DFT results

[r²SCAN+rVV10] Li4CdSb2 in R3m: mass density = 4.47 g/cm³, ΔE vs. competing phases = -4 meV per atom, atomisation energy per atom = 2.53 eV per atom
[r²SCAN] monoclinic Na₃BiO₄ in P2/c: unit-cell parameter a = 5.827 Å, unit-cell parameter b = 6.668 Å, c = 5.652 Å [experimental value: a = 5.871, b = 6.696 Å (diffraction, on the paper's own axes)]